DFT results

Crystal	Space group	Method	Remark	Calculated bandgap energy [eV]	measured
rock-salt strontium telluride	#225	DD-RSH-CAM with spin-orbit coupling	-	2.7	smallest direct gap = 3.6 eV (optical spectroscopy)
Ca2ZnNAs	#11	HSE	-	1.5	-
TaPd5	#65	LDA	-	0.0	-
Cd4SnSe5	#82	mBJ	-	1.9	-
Li3AgF6	#146	GGA-PBEsol	doubtful: a missing or small moment may come from starting with too little spin, or none	0.0	-
Y6In2O	#225	HSE	-	0.0	-
V5Cr	#65	TM	-	0.0	-
AlGa5N6	#146	LDA	-	2.5	-
InGa3TeSe2S	Pm	HSE06+D3	-	1.5	-
Eu6OsO12	#148	HSE	-	1.1	-
MnRu2Ga3	#123	r²SCAN	-	0.0	-
USe2Br2	P-1	HSE	-	2.3	-